{"formula": "NiCoTh2Si4", "sg": "#38", "xc": "r2SCAN", "volume-normalized absorption cross section of a small nanosphere in water (400–700 nm) [μm²/μm³]": 15, "volume-normalized absorption cross section of a small nanosphere in water (700–1350 nm) [μm²/μm³]": 5.1}
{"formula": "MoFeMn2O6", "sg": "#1", "xc": "r²SCAN+U", "elastic shear modulus [GPa]": 62.1, "Young's modulus [GPa]": 165, "transverse contraction ratio": 0.33, "density [g/cm³]": 5.38, "bulk modulus (K) [GPa]": 157, "elastic anisotropy index Aᵁ": 0.35}
{"formula": "Ga4Co2FeMn", "sg": "#12", "xc": "r2SCAN", "average Bader volume of Mn [Å3]": 11.5, "average Bader volume of Fe [Å3]": 11.8, "average Bader volume of Co [Å3]": 12.6, "average Bader volume of Ga [Å3]": 13.5}
{"formula": "HgAg2GeTe3Se", "sg": "#8", "xc": "r²SCAN+rVV10", "RMS atomic displacement (Ag, a axis, 298 K) [Å]": 0.199, "Ag rms displacement from equilibrium along b, ⟨u_b²⟩^(1/2), at 298 K [Å]": 0.212, "rms vibrational amplitude of silver in the c direction at 298 K [Å]": 0.226, "RMS atomic displacement (Hg, a axis, 298 K) [Å]": 0.229, "Hg rms displacement from equilibrium along b, ⟨u_b²⟩^(1/2), at 298 K [Å]": 0.170, "rms vibrational amplitude of mercury in the c direction at 298 K [Å]": 0.202}
{"formula": "Rh2NbLaSb2", "sg": "#31", "xc": "r2SCAN", "Rh 4d electron count per atom (filled states)": 8.3, "occupied Rh 4d band center relative to the valence band maximum [eV]": -2.78, "Sb 5s electron count per atom (filled states)": 1.5, "occupied Sb 5s band center relative to the valence band maximum [eV]": -9.79, "Sb 5p electron count per atom (filled states)": 3.5, "occupied Sb 5p band center relative to the valence band maximum [eV]": -3.13}
{"formula": "PbPd5P", "sg": "#123", "xc": "r2SCAN", "density of states at the Fermi level [per eV per atom]": 0.37}
{"formula": "PtRhBa2N", "sg": "#123", "xc": "r²SCAN+rVV10", "nitrogen electric field gradient (V_zz) [×10²¹ V/m²]": -4.76, "(V_xx − V_yy)/V_zz at the N site": 0.01, "size of the N NMR quadrupolar coupling C_Q [MHz]": 2.35, "highest-frequency N NQR line [MHz]": 1.77}
{"formula": "Al3GaCu12", "sg": "#123", "xc": "r2SCAN", "formation energy per atom [eV per atom]": -0.2}
{"formula": "CoMnScB2", "sg": "#119", "xc": "r2SCAN", "PDOS(E_F) of scandium 3d orbitals per eV per atom of Sc": 0.40, "PDOS(E_F) of manganese 3d orbitals per eV per atom of Mn": 0.50, "PDOS(E_F) of cobalt 3d orbitals per eV per atom of Co": 0.66, "PDOS(E_F) of boron 2p orbitals per eV per atom of B": 0.20}
{"formula": "InGeF3", "sg": "#8", "xc": "r²SCAN+rVV10", "average Bader volume of In [Å3]": 32.4, "average Bader volume of Ge [Å3]": 18.4, "average Bader volume of F [Å3]": 15.7}
{"formula": "FeRbP2O7", "sg": "#14", "xc": "HSE06", "size of the largest magnetic moment inside any iron atomic sphere [μB]": 4.10}
{"formula": "C23H22BrN3O3", "sg": "#1", "xc": "r²SCAN+rVV10", "mean atomic volume [Å3/atom]": 9}
{"formula": "NiFe2Cr", "sg": "#139", "xc": "r2SCAN", "nickel electric field gradient (V_zz) [×10²¹ V/m²]": -3.65, "(V_xx − V_yy)/V_zz at the Ni site": 0.00, "size of the Ni NMR quadrupolar coupling C_Q [MHz]": 14.3, "highest-frequency Ni NQR line [MHz]": 7.15}
{"formula": "ZrLaMg6", "sg": "#123", "xc": "LDA", "near-Fermi-level density of states (DOS, window half-width ≈ 0.2 eV) [states/eV per atom]": 0.585}
{"formula": "scheelite-type TcNaO4", "case": "at 300 kelvin", "xc": "r2SCAN", "cubic anharmonicity of the forces at classical thermal amplitudes as a percentage of the harmonic term": 14}
{"formula": "Mn3K4F10", "sg": "#139", "xc": "r²SCAN with spin–orbit coupling", "magneto-crystalline anisotropy energy density K_MCA [MJ/m³]": 0.023, "magnetic anisotropy ΔE [meV per magnetic atom]": 0.013}
{"formula": "Be2KCsCl6", "sg": "#15", "xc": "HSE06", "calculated E_gap [eV]": 6.7}
{"formula": "alpha-quartz GeO2", "sg": "#152", "case": "vacancy–P complex (V(Ge)–P(Ge))", "xc": "HSE06", "remark": "the host may rearrange around P_Ge–v_Ge(+1); the host may rearrange around P_Ge–v_Ge(0); P_Ge–v_Ge can rearrange into a lower defect", "(0/+) charge transition level above the VBM [eV]": 2.94, "(0/+) charge transition level below the CBM [eV]": 2.53}
{"formula": "Pt2Sc5Sb", "sg": "#140", "xc": "r2SCAN", "λ at the reflectance dip [nm]": 510, "reflectivity at the dip wavelength [%]": 35}
{"formula": "Ta2SrO6", "sg": "#12", "case": "+0.5% equibiaxial strain in (100)", "measured": "unstrained Ta2SrO6 (Pnma): volume 13.12 Å³/atom (diffraction)", "xc": "BEEF-vdW", "mean atomic volume [Å3/atom]": 15}
{"formula": "Sr2GeO4", "sg": "#70", "xc": "HSE06", "calculated smallest direct gap [eV]": 5.35, "calculated band gap including spin-orbit coupling [eV]": 5.23}
{"formula": "BiAu2Sb", "sg": "#59", "xc": "HSE06", "calculated E_gap [eV]": 0.0}
{"formula": "CrLuF6", "sg": "#225", "xc": "HSE06", "calculated smallest direct gap [eV]": 6.06}
{"formula": "Mn2TlS4", "sg": "#10", "xc": "r²SCAN+U", "bulk modulus B_0 [GPa]": 36}
{"formula": "NbBa2O4", "sg": "#139", "case": "double counting: following, bands: pbesol, kelvin: 600", "xc": "PBEsol+DMFT at 600 K with no U on the anions", "spectral weight on magnetic ions normalised to the total at the poorer edge of the DMFT energy gap, assigned 0 if there is no gap or a broad band sets it [%]": 0.00}
{"formula": "ZnTeO3", "sg": "Pbca", "xc": "r2SCAN", "m_h* (∥ c) [mₑ]": 2.1, "hole mass along the b-axis [mₑ]": 3.4, "hole mass along the a-axis [mₑ]": 4.2}
{"formula": "junction between Ga0.125Al0.875N and AlN, (0001) orientation, at the in-plane lattice constant of AlN", "xc": "HSE06 with spin–orbit coupling", "remark": "this method failed a lab check: barrier for holes", "valence-band edge of Ga0.125Al0.875N above that of AlN [eV]": 0.038}
{"formula": "hexagonal SrCuAs (0001)/rhombohedral Al2O3 (0001) junction", "xc": "r²SCAN+rVV10", "work of separation [J m-2]": 1.54, "shortest interatomic distance across the interface [Å]": 2.42, "interface dipole Δ [eV]": 0.64}
{"formula": "InBi3O6", "sg": "#148", "case": "CB electrons", "xc": "HSE06 with spin–orbit coupling", "Seebeck coefficient (1e+18 cm⁻³ doping, 900 K) [uV/K]": -757, "Seebeck coefficient (1e+19 cm⁻³ doping, 900 K) [uV/K]": -559, "Seebeck coefficient (1e+20 cm⁻³ doping, 900 K) [uV/K]": -361, "Seebeck coefficient (1e+21 cm⁻³ doping, 900 K) [uV/K]": -172}
{"formula": "PtHf2Ge", "sg": "#11", "xc": "r²SCAN-L", "near-Fermi-level density of states (DOS, window half-width ≈ 0.2 eV) [states/eV per atom]": 0.596}
{"formula": "BiLaSrBaO6", "sg": "#2", "xc": "r2SCAN", "calculated E_gap [eV]": 2.6}
{"formula": "NbCuO3F", "sg": "#2", "case": "at 300 kelvin", "xc": "r2SCAN", "median v_g of heat-carrying phonons along the κ_max direction [km s⁻¹]": 2.5, "median lifetime of heat-carrying phonons along the direction of highest thermal conductivity [ps]": 9.1}